## BaZnCO3F2 (space group P6_3/m, no. 176), boron substitutional on carbon (B_C), 25% B-doped
GW (G0W0 from r2SCAN) results
calculated width of the largest electronic gap close to E_F: 4.868 eV
calculated HOMO-LUMO gap: 1.999 eV

## In4GaAl3N8 (space group Pm, no. 6), neutral vacant indium site (Va_In) (site 3 of 4), 32-atom simulation cell
HSE06 results
calculated width of the largest electronic gap close to E_F: 0.392 eV
calculated HOMO-LUMO gap: 0.262 eV
total spin magnetic moment of the cell: 3 μB
highest spin magnetic moment among all atomic sites: 0.644 μB

## TlHgCl3 (space group Pnma, no. 62)
HSE06 results
calculated width of the largest electronic gap close to E_F: 4.107 eV
calculated HOMO-LUMO gap: 4.107 eV
experimental value: band gap = 2.74 eV (single crystal, 292 K, optical absorption edge)

## wurtzite ZnSe (space group P6_3mc, no. 186), tantalum substitutional on zinc (Ta_Zn), 6.25% Ta-doped
HSE06 results
calculated width of the largest electronic gap close to E_F: 1.348 eV
calculated HOMO-LUMO gap: 0.370 eV
total spin magnetic moment of the cell: 3 μB
highest spin magnetic moment among all atomic sites: 1.577 μB
experimental value: undoped ZnSe (wurtzite, P63mc): band gap = 2.83 eV (300 K, direct)

## BaAgI3 (space group C2/m, no. 12), neutral vacant barium site (Va_Ba), 30-atom simulation cell
r2SCAN results
remark: doubtful: the moment doesn't fit the electron count, so bands are partly filled on this k-mesh
calculated width of the largest electronic gap close to E_F: 2.905 eV
calculated HOMO-LUMO gap: 0.000 eV

## LaTaN2O (space group Pmc2_1, no. 26), carbon substitutional on nitrogen (C_N) (6-fold site), 1/16 substitution
HSE06 results
calculated width of the largest electronic gap close to E_F: 1.249 eV
calculated HOMO-LUMO gap: 1.249 eV
total spin magnetic moment of the cell: 1 μB
highest spin magnetic moment among all atomic sites: 0.383 μB
experimental value: undoped LaTaN2O (C2/m): band gap = 1.99 eV (powder, diffuse reflectance)

## CsSiTe3 (space group Cc, no. 9), neutral vacant silicon site (Va_Si) (site 1 of 2), 40-atom simulation cell
HSE06 results
calculated width of the largest electronic gap close to E_F: 1.732 eV
calculated HOMO-LUMO gap: 1.732 eV

## stannite-type Cu2HgSnTe4, germanium substitutional on tin (Ge_Sn), 1/4 substitution
PBE0 results
calculated width of the largest electronic gap close to E_F: 0.904 eV
calculated HOMO-LUMO gap: 0.904 eV

## In3Ga4AlN8 (space group R3m, no. 160), mercury substitutional on indium (Hg_In) (site 2 of 3), 1/9 substitution
r2SCAN results
remark: doubtful
calculated width of the largest electronic gap close to E_F: 0.485 eV

## Na3VO3S (space group R3c, no. 161)
PBEsol results
calculated width of the largest electronic gap close to E_F: 3.021 eV
calculated HOMO-LUMO gap: 3.021 eV

## HfTiS4, Ta substituting for Hf in a sheet, 1 in 6
HSE06 results
calculated width of the largest electronic gap close to E_F: 1.037 eV
calculated HOMO-LUMO gap: 0.000 eV

## CdHg2Zn5S8 (space group P3m1, no. 156), selenium substitutional on sulfur (Se_S) (site 5 of 8), 1/24 substitution
PBEsol results
calculated width of the largest electronic gap close to E_F: 0.457 eV
calculated HOMO-LUMO gap: 0.457 eV

## CuBC4N4 (space group P-43m), In substituting for B, 1 in 4
HSE06 results
calculated width of the largest electronic gap close to E_F: 4.663 eV
calculated HOMO-LUMO gap: 4.663 eV

## AgNCO (space group Cmcm, no. 63)
HSE06 results
calculated width of the largest electronic gap close to E_F: 3.196 eV
calculated HOMO-LUMO gap: 3.196 eV
experimental value: optical gap = 4.0 eV (optical)

## Ca2LuSbO6 (space group R-3, no. 148), neutral vacant calcium site (Va_Ca), 40-atom simulation cell
HSE06 results
calculated width of the largest electronic gap close to E_F: 4.603 eV
calculated HOMO-LUMO gap: 0.000 eV
total spin magnetic moment of the cell: 2 μB
highest spin magnetic moment among all atomic sites: 0.357 μB

## AgZnPS4 (space group I-4, no. 82), arsenic substitutional on phosphorus (As_P), 1/5 substitution
M06-SX results
calculated width of the largest electronic gap close to E_F: 3.228 eV
calculated HOMO-LUMO gap: 3.228 eV
experimental value: undoped AgZnPS4 (phase not stated): band gap = 2.76 eV

## Ca3BSbO3 (space group P6_3/mmc, no. 194), chlorine substitutional on oxygen (Cl_O), 1/18 substitution
r2SCAN results
calculated width of the largest electronic gap close to E_F: 2.447 eV
calculated HOMO-LUMO gap: 0.000 eV

## Ba2HfS4 (space group P2_1/m, no. 11), neutral vacant sulfur site (Va_S) (site 3 of 3), 28-atom simulation cell
HSE06 results
calculated width of the largest electronic gap close to E_F: 2.627 eV
calculated HOMO-LUMO gap: 1.026 eV

## Ge, niobium on a lattice site (Nb_Ge), 1/32 substitution
HSE06 results
calculated width of the largest electronic gap close to E_F: 0.538 eV
calculated HOMO-LUMO gap: 0.000 eV

## BeCdSe2 (space group I-42d), neutral Li interstitial, 32-atom cell
mTASK results
calculated width of the largest electronic gap close to E_F: 3.407 eV
calculated HOMO-LUMO gap: 0.000 eV

## MgAg2GeSe4 (space group I-4), Zn substituting for Ag (site 2 of 2), 1 in 8
HSE06 results
calculated width of the largest electronic gap close to E_F: 1.152 eV
calculated HOMO-LUMO gap: 0.000 eV

## hexagonal GaTe (space group P63/mmc)
TM results
calculated width of the largest electronic gap close to E_F: 0.402 eV
calculated HOMO-LUMO gap: 0.402 eV
experimental value: GaTe (P63/mmc): smallest direct gap = 1.45 eV (film, optical transmission)

## CsRhSe2 (space group R3m, no. 160)
DD-r2SCANH results
calculated width of the largest electronic gap close to E_F: 1.657 eV
calculated HOMO-LUMO gap: 1.657 eV

## CoB2SnO6 (space group R-3, no. 148)
HSEsol results
calculated width of the largest electronic gap close to E_F: 4.248 eV
calculated HOMO-LUMO gap: 4.248 eV
highest spin magnetic moment among all atomic sites: 2.726 μB

## SrLa2ZrO6 (space group R3, no. 146), neutral strontium on the lanthanum site (Sr_La) (site 1 of 2), 70-atom simulation cell
HSE06 results
calculated width of the largest electronic gap close to E_F: 5.462 eV
calculated HOMO-LUMO gap: 0.081 eV
total spin magnetic moment of the cell: 1 μB
highest spin magnetic moment among all atomic sites: 0.155 μB

## B8N3P4As (space group Pmm2)
SCAN0 results
calculated width of the largest electronic gap close to E_F: 2.163 eV
calculated HOMO-LUMO gap: 2.163 eV

## Na2ZrGe2O7 (space group P-1, no. 2)
evGW0@r2SCAN results
calculated width of the largest electronic gap close to E_F: 6.459 eV
calculated HOMO-LUMO gap: 6.459 eV

## CsSnFBr2 (space group P-1), neutral Br vacancy (site 1 of 2), 30-atom cell
HISS results
calculated width of the largest electronic gap close to E_F: 2.092 eV
calculated HOMO-LUMO gap: 1.496 eV
total spin magnetic moment of the cell: 1 μB
highest spin magnetic moment among all atomic sites: 0.096 μB

## chalcopyrite AgGaS2 (space group I-42d, no. 122)
r2SCAN+rVV10 results
calculated width of the largest electronic gap close to E_F: 1.568 eV
calculated HOMO-LUMO gap: 1.568 eV
experimental value: band gap = 2.55 eV (chalcopyrite)

## CdHgSTe (space group Pm, no. 6), neutral tellurium on the sulfur site (Te_S) (next to 2 Cd and 2 Hg), 24-atom simulation cell
HSEsol+SOC results
calculated width of the largest electronic gap close to E_F: 0.283 eV
calculated HOMO-LUMO gap: 0.283 eV

## TlCuMnSe2 (space group I-4m2, no. 119), aluminum substitutional on manganese (Al_Mn), 1/5 substitution
HSE06 results
remark: not the ground state; doubtful: the moment doesn't fit the electron count, so bands are partly filled on this k-mesh
calculated width of the largest electronic gap close to E_F: 1.449 eV
calculated HOMO-LUMO gap: 0.000 eV
total spin magnetic moment of the cell: 19.75 μB
highest spin magnetic moment among all atomic sites: 4.388 μB

## Ga5P4Sb (space group Cm, no. 8)
ωB97X results
calculated width of the largest electronic gap close to E_F: 5.041 eV
calculated HOMO-LUMO gap: 5.041 eV